Simulation summary

CaMoO$_3$ (I4/mcm, no. 140)
functional: PBEsol+DMFT
electronic specific heat coefficient: 9.335 mJ/(mol K²)

Ga$_7$Ir$_4$La$_3$ (C2/m, no. 12)
functional: DFT (r2SCAN)
ΔE$_{hull}$: 94 meV per atom
cohesive energy per atom: 5.03 eV per atom
Fermi-level density of states: 0.47 per eV per atom
unrenormalized Sommerfeld coefficient γ$_0$: 15.5 mJ/(mol K²)
volumetric mass density: 10.25 g/cm^3
ΔE$_f$ with SOC: -0.728 eV per atom

CCrV (P3m1, no. 156)
functional: DFT (r2SCAN)
ΔE$_{hull}$: 155 meV per atom
cohesive energy per atom: 5.51 eV per atom
Fermi-level density of states: 0.54 per eV per atom
unrenormalized Sommerfeld coefficient γ$_0$: 3.84 mJ/(mol K²)
volumetric mass density: 6.20 g/cm^3

InIrRhZr (I$\bar{4}$m2, no. 119)
functional: DFT (r2SCAN)
ΔE$_{hull}$: 0.0 meV per atom
cohesive energy per atom: 5.96 eV per atom
Fermi-level density of states: 0.25 per eV per atom
unrenormalized Sommerfeld coefficient γ$_0$: 2.32 mJ/(mol K²)
volumetric mass density: 12.25 g/cm^3
ΔE$_f$ with SOC: -0.790 eV per atom

Al$_6$CrLi (P4/mmm, no. 123)
functional: DFT (r2SCAN)
ΔE$_{hull}$: 10 meV per atom
cohesive energy per atom: 3.47 eV per atom
Fermi-level density of states: 0.22 per eV per atom
unrenormalized Sommerfeld coefficient γ$_0$: 4.16 mJ/(mol K²)
volumetric mass density: 3.01 g/cm^3

Ba$_2$GeZn (P2$_1$/m, no. 11)
functional: DFT (r2SCAN)
ΔE$_{hull}$: 72 meV per atom
cohesive energy per atom: 2.82 eV per atom
Fermi-level density of states: 0.21 per eV per atom
unrenormalized Sommerfeld coefficient γ$_0$: 2.04 mJ/(mol K²)
volumetric mass density: 4.92 g/cm^3

nisbite (NiSb$_2$)
functional: PBEsol+DMFT
electronic specific heat coefficient: 3.537 mJ/(mol K²)

Fe$_{17}$N$_3$Nd$_2$ (R$\bar{3}$m, no. 166)
functional: DFT (r2SCAN)
ΔE$_{hull}$: 92 meV per atom
Fermi-level density of states: 0.36 per eV per atom
unrenormalized Sommerfeld coefficient γ$_0$: 18.9 mJ/(mol K²)
volumetric mass density: 7.55 g/cm^3
total magnetization excluding 4f moments: 44.80 μB per formula unit

La$_2$ScSi$_2$ (Immm, no. 71)
functional: DFT (r2SCAN)
ΔE$_{hull}$: 29 meV per atom
cohesive energy per atom: 4.98 eV per atom
Fermi-level density of states: 0.51 per eV per atom
unrenormalized Sommerfeld coefficient γ$_0$: 6.00 mJ/(mol K²)
volumetric mass density: 4.88 g/cm^3

B$_{12}$Zr (Fm$\bar{3}$m, no. 225)
functional: PBEsol with the coupling to phonons
electronic specific heat coefficient γ: 4.75 mJ/(mol K²)
experiment: Sommerfeld coefficient = 4.4 mJ/(mol K²) (at low temperatures, from the heat capacity, on a single crystal)

AlCu$_3$Ga$_4$N$_4$V$_{12}$ (R3, no. 146)
functional: r²SCAN, harmonic
ratio of the frequencies just above and just below the lowest phonon gap in r2SCAN (1 for a gapless spectrum): 1.06
ZPVE (r²SCAN): 55.0 meV per atom
S$_{vib}$(298 K, r2SCAN): 506 J/(mol K)

AuHfInO$_5$ (P1, no. 1)
functional: PET-MAD, harmonic, on a structure that the potential relaxed and DFT didn't
first phononic band gap edge ratio from a machine-learned interatomic potential (upper/lower, 1 when there is no gap): 1.03
zero-point vibrational energy (ZPVE) from a machine-learning interatomic potential: 64.0 meV per atom
MLIP vibrational entropy S$_{vib}$ at 298 K: 173.6 J/(mol K)

MoNbW$_6$ (Cmmm, no. 65)
functional: DFT (r2SCAN)
ΔE$_{hull}$: 14 meV per atom
cohesive energy per atom: 7.52 eV per atom
Fermi-level density of states: 0.39 per eV per atom
unrenormalized Sommerfeld coefficient γ$_0$: 7.28 mJ/(mol K²)
volumetric mass density: 16.67 g/cm^3
ΔE$_f$ with SOC: -0.026 eV per atom

KZn(BH₄)₃ (R3, No. 146)
functional: DFT (r2SCAN)
constant-volume heat capacity (Cv, 50 K): 60 J/(mol K)
constant-volume heat capacity (Cv, 100 K): 100 J/(mol K)
constant-volume heat capacity (Cv, 200 K): 151 J/(mol K)
constant-volume heat capacity (Cv, 298 K): 185 J/(mol K)
constant-volume heat capacity (Cv, 600 K): 269 J/(mol K)
constant-volume heat capacity (Cv, 1000 K): 335 J/(mol K)

HfVGe (Fmmm)
functional: PBEsol+DMFT
electronic specific heat coefficient: 4.725 mJ/(mol K²)

TeZn (P6$_3$mc, no. 186)
functional: r²SCAN+rVV10
vib. entropy (50 K): 13.8 J/(mol K)
vib. entropy (100 K): 33.8 J/(mol K)
vib. entropy (200 K): 63.0 J/(mol K)
vib. entropy (298 K): 81.8 J/(mol K)
vib. entropy (600 K): 116.0 J/(mol K)
vib. entropy (1000 K): 141.4 J/(mol K)
experiment: TeZn (F-43m): standard entropy = 81.94 J/(mol K) (298.15 K, adiabatic calorimetry)